DFT results

compound & space group & theory & direction-averaged CLTE at 300 K [10⁻⁶/K] & Grüneisen coefficient at a temperature of 300 K & Cp(300 K) [J/(mol K)] & entropy (298.15 K) [J/(mol K)] & observed \\
\hline
Pt₂ScYSb₂ & P4̄m2 & PET-OMAD-S (machine-learned potential) & 10.25 & 1.921 & 145.68 & 221.88 & - \\
face-centered cubic Pb & - & LDA & 22.01 & 2.459 & 26.36 & 61.68 & linear thermal expansion coefficient = 28.9 10⁻⁶/K (293 K), Grüneisen parameter = 2.73 (298 K, from thermal expansion data), heat capacity = 26.5 J/(mol K) (293 K, approximate), standard entropy = 64.81 J/(mol K) (cubic, 298 K) \\
scheelite-type CaMoO4 & I41/a & PET-OMAD-S (machine-learned potential) & 14.74 & 1.442 & 116.34 & 124.92 & linear thermal expansion coefficient = 15.9 10⁻⁶/K (scheelite, polycrystal, 298 to 1123 K, dilatometry), Grüneisen parameter = 0.884 (293 K, Hill average from single-crystal elastic constants), heat capacity = 114.2 J/(mol K) (296.43 K), standard entropy = 122.6 J/(mol K) (single crystal, 298 K) \\
A15 Mo₃Ge & Pm3̄n & PBEsol & 6.284 & 1.853 & 94.44 & 113.36 & - \\
Ca₃SrN₂Br₂ & Pm & PET-OMAD-S (machine-learned potential) & 16.92 & 1.534 & 186.56 & 246.56 & - \\
hcp Ca & P63/mmc & PET-OMAD-S (machine-learned potential) & 20.23 & 1.091 & 24.81 & 42.33 & Ca (Fm-3m): linear thermal expansion coefficient = 22 10⁻⁶/K (below 300 C), Grüneisen parameter = 1.09 (298 K, heat capacity taken from Debye model, expansion and bulk modulus), standard entropy = 41.6 J/(mol K) (298.15 K, evaluated compilation); Ca (fcc, Fm-3m): heat capacity = 25 J/(mol K) (298 K) \\
rutile SnO₂ & - & PBEsol & 3.732 & 0.816 & 56.64 & 55.20 & linear thermal expansion coefficient = 4.32 10⁻⁶/K (tetragonal), Grüneisen parameter = 0.88, heat capacity = 52.59 J/(mol K) (298.15 K, evaluated compilation), standard entropy = 49 J/(mol K) (298 K) \\
GaInZnTe₄ & I4̄ & PET-OMAD-S (machine-learned potential) & 10.27 & 0.798 & 170.31 & 306.32 & - \\
TiSn3O8 & C222 & r²SCAN & 2.454 & 0.548 & 221.8 & 211.8 & - \\
AgCu₃Mg₄Sb₄ & P4̄3m & PBEsol & 15.96 & 1.786 & 293.4 & 426.2 & - \\
zinc-blende SnC & - & PBEsol & 4.129 & 0.868 & 37.04 & 40.32 & - \\
Cu₄CaSrSi₄ & Cmmm & PET-OMAD-S (machine-learned potential) & 12.52 & 1.419 & 231.3 & 289.9 & - \\
Zr2SiGeO8 & I-4m2 & PET-OMAD-S (machine-learned potential) & 3.003 & 0.704 & 212.2 & 193.3 & - \\
Si₂S₃O & C2 & PET-OMAD-S (machine-learned potential) & 7.875 & 0.408 & 115.68 & 129.12 & - \\
RhPdNb₆ & Pm3̄ & PET-OMAD-S (machine-learned potential) & 7.298 & 1.665 & 194.16 & 293.76 & - \\
Li2O & Fm-3m & PBEsol & 19.61 & 1.357 & 53.67 & 36.42 & linear thermal expansion coefficient = 33.6 10⁻⁶/K (298 to 1273 K), heat capacity = 54.1 J/(mol K) (298 K), standard entropy = 37.57 J/(mol K) (298 K) \\
SnAl₃Ru₄ & Im3̄m & PET-OMAD-S (machine-learned potential) & 8.398 & 1.906 & 184.16 & 217.92 & - \\
SnPdNi₂ & P4/mmm & PBEsol & 12.02 & 2.266 & 98.36 & 135.72 & - \\
CsCl-type AlY & - & PET-OMAD-S (machine-learned potential) & 13.36 & 1.418 & 47.44 & 66.04 & - \\
V₃TiC₄ & Pm3̄m & PET-OMAD-S (machine-learned potential) & 7.183 & 1.844 & 141.44 & 117.44 & - \\
Hf3InN4 & Pm-3m & r²SCAN & 7.379 & 1.859 & 167.44 & 195.44 & - \\
AuPtNb₆ & Pm3̄ & r²SCAN & 6.887 & 1.829 & 199.44 & 295.76 & - \\
half-Heusler TiIrSb & F-43m & PBEsol & 6.455 & 1.651 & 70.41 & 93.84 & - \\
perovskite MgKF₃ & Pm3̄m & PBEsol & 18.47 & 1.429 & 110.60 & 123.90 & Grüneisen parameter = 1.6 \\